| formula | symmetry | case | measured | functional | remark | result |
|---|---|---|---|---|---|---|
| ordered Sr0.5Ca0.5O | P-4m2 | - | - | rigid-ion Morse (force field) | - | volume 21 Å³/atom |
| fcc Au(100)/monoclinic Li3TaO4(010) stack | - | - | - | r2SCAN+rVV10 with HSE06 band edges | this method failed a lab check: a barrier's change between two metals on one substrate | electron barrier 2.68 eV; hole barrier 3.48 eV |
| SnGeTe | P4/nmm | - | - | AM05 | - | density of states within about 0.2 eV of the Fermi level 0.418 states/eV per atom |
| SnTiSe4 | C2/m | - | - | r2SCAN+rVV10 | - | elastic constant (C46) -11.3 GPa |
| hcp Al | P63/mmc | -0.8% uniaxial strain along [0001] | unstrained Al (Fm-3m): volume 16.41 Å³/atom (diffraction) | PBEsol | doubtful: the k-mesh, or the interpolation on it, may be too coarse | volume 16 Å³/atom |
| FePd3O6 | Cmmm | - | - | HSE06 | - | sizes of the largest moments within atomic spheres (Fe) 3.55 μB |
| Nb16CrTi | C2/m | - | - | PBEsol | - | density of states within about 0.4 eV of the Fermi level 1.383 states/eV per atom |
| (11-20)-oriented RbIO3 surface | R3m | top layer O, then RbIO | - | r²SCAN | - | tensile surface stress averaged over directions 0.0 N/m |